DFT results

We ran r²SCAN on GaZnHgCuSeS$_3$ (P1, #1) and found that its volume is 21.2 A^3/atom.
When VLi$_3$S$_3$Se (R3m, #160) is calculated with HSE06, the volume is 27.0 A^3/atom.
We ran vdW-DF-C09 on Mo$_2$PbBaO$_8$ (I-4, #82) and found that its volume is 15.5 A^3/atom.
Experiment gives unstrained Si3N4 (P63/m) a volume of 10.39 Å³/atom (150 K, diffraction). When willemite-II trisilicon tetranitride (I-43d, #220) (+0.5% equibiaxial strain in (001)) is calculated with GFN1-xTB (tight binding), the volume is 10.5 A^3/atom.
Experimentally, LaF3 (P-3c1) has a volume of 13.69 Å³/atom (diffraction). When LaF$_3$ (lanthanum(III) fluoride) (Pnma, #62) is calculated with r²SCAN, the volume is 14.3 A^3/atom.
We ran LDA on Ag2SeS (Cm) (remark: doubtful: it relaxed to a cell whose proportions differ from the given one's by over 8%) and found that its volume is 18.2 A^3/atom.
We ran r2SCAN+U on Fe$_{11}$O$_{16}$ (P2/m, #10) and found that its volume is 11.2 A^3/atom.
We ran CHGNet 0.3.0 (machine-learned potential) on MoNb$_3$N$_4$ (P-6m2, #187) (+1.5% equibiaxial strain in (0001)) and found that its volume is 10.7 A^3/atom.
We ran r²SCAN on PdAuZn6 (C2/m) and found that its volume is 14.6 A^3/atom.
When Nb$_4$Na$_2$O$_5$Cl$_2$ (I4/mmm, #139) is calculated with r²SCAN, the volume is 15.2 A^3/atom.
In experiments on Ge (Fd-3m), the volume is 22.63 Å³/atom (298 K, diffraction). We ran BLYP on hexagonal-diamond Ge (P63/mmc) and found that its volume is 25.7 A^3/atom.
When WZrGe (P4/nmm, #129) is calculated with PBEsol, the volume is 17.4 A^3/atom.